Calculated properties

At the r²SCAN level, NiPd9Zn2 in P4/mmm shows a μ_0M_s of 0.16 T.
According to r²SCAN+rVV10, V2O5 in C2/m (temp. 600 K) has a lattice thermal conductivity along the a axis of 3.4 W m-1 K-1, a lattice thermal conductivity along [010] of 5.5 W m-1 K-1 and a lattice part of the thermal conductivity along c of 2.2 W m-1 K-1.
According to r²SCAN+U, La2CoCrO6 in P21/c has a Nv at 300 K of 1.2e+20 cm^-3, an energy separation to the next valence band of the same spin of 0.00 eV and an E_VBM − E_VBM(opposite spin) of 0.95 eV.
According to EAM (force field), NiCuAl2 in Imm2 (remark: doubtful: it relaxed to a cell whose proportions differ from the given one's by over 8%) has a mean atomic volume of 14.1 Å³/atom.
According to r²SCAN+U, LiMnSnO4 in Imma has a net magnetic moment μ of 0.00 μB/atom.
At the PBEsol level, a neutral native La interstitial in SrLa2Bi9 in P4/mmm (vs. pure elements, 24 atoms/cell) (remark: doubtful) shows an E_f of 1.41 eV.
At the HSE06 level, SrYAgSeS2 in Cmcm shows a calculated Eg^dir of 2.57 eV and a calculated Eg^SOC of 2.40 eV.
According to PBEsol, Mn3Pt in P-4m2 (+3% (100) biaxial strain) has a calculated E_gap of 0.00 eV. Measurements on unstrained Mn3Pt (cubic L1_2, Pm-3m) find a band gap of 0 eV (metallic, no gap).